Compound; Space group; System; Theory; Remark; Result; measured
yttrium pentaborate; P2_1/c; -; DFT-r2SCAN; -; "C44 65.8 GPa; C55 50.3 GPa; C66 56.3 GPa; C15 14.7 GPa; C25 -6.1 GPa; C35 7.0 GPa"; -
LaTi2Zn; P4mm; -; HSE03+SOC; -; calculated bandgap energy 0.00 eV; -
pyrite-type palladium dinitride; Pa-3; As-on-Pd substitution (AsPd), on 1 of 16 sublattice sites; DFT-HSE06; doubtful: it includes the strain energy of another functional's geometry; substitutional energy 2.67 eV; -
Co1 Ga5 Ti1; P4/mmm; -; DFT-r2SCAN; -; "superconducting Tc (mu* = 0.10) 0.88 K; superconducting Tc (mu* = 0.16) 0.13 K"; -
Hf3Nb3Pd4Al6; Amm2; -; r²SCAN+SOC; doubtful: it includes the strain energy of another functional's geometry; Hf3Pd2Al3–Nb3Pd2Al3 mixing energy (P-62m endmembers as reference) 15.97 meV atom⁻¹; -
KNaS3; Cmc21; -; r²SCAN+rVV10; -; "nearest-neighbour spacing d(S–S) 2.09 Å; nearest-neighbour Na–S distance 2.84 Å; nearest-neighbour K–S distance 3.20 Å"; -
hafnium(IV) sulfide; Pa-3; -; HSE06+D3(BJ); -; calculated bandgap energy 1.22 eV; HfS2 (1T layered, P-3m1): band gap = 2.0 eV
Al3 Co2 Cu1; Cmmm; -; DFT-r2SCAN; -; calculated bandgap energy 0.00 eV; -
indium monophosphide; I4/m; -; DFT-PBEsol; -; wavenumber of the lowest-lying optical phonon at the Brillouin zone centre (negative if imaginary) 40.99 cm⁻¹; -
Ag12 Al2 Mg5; C2/m; -; DFT-r2SCAN; -; "avg. Bader charge (Mg) 1.55 e; avg. Bader charge (Ag) -0.80 e; avg. Bader charge (Al) 0.95 e"; -
a-Al0.68Ti0.22Si0.1O1.66; -; -; r²SCAN with HSE06's shift; a learned potential made the glass; "calculated Tauc band gap 4.245 eV; index of refraction at 633 nm 1.835"; -
Ba1 O3 Rh1 Sr1; C2/m; -; DFT-r2SCAN; -; "magnitude of CQ(Sr) 9.63 MHz; highest Sr NQR frequency 1.53 MHz; Rh-site Vzz -11.0 ×10²¹ V/m²; EFG asymmetry parameter η at the Rh site 0.97"; -